What is the atomic electron affinity of tantalum (Ta)? It is 0.33 eV. In the gas phase, tungsten (W) has an atomic electron affinity of 0.82 eV as a free atom.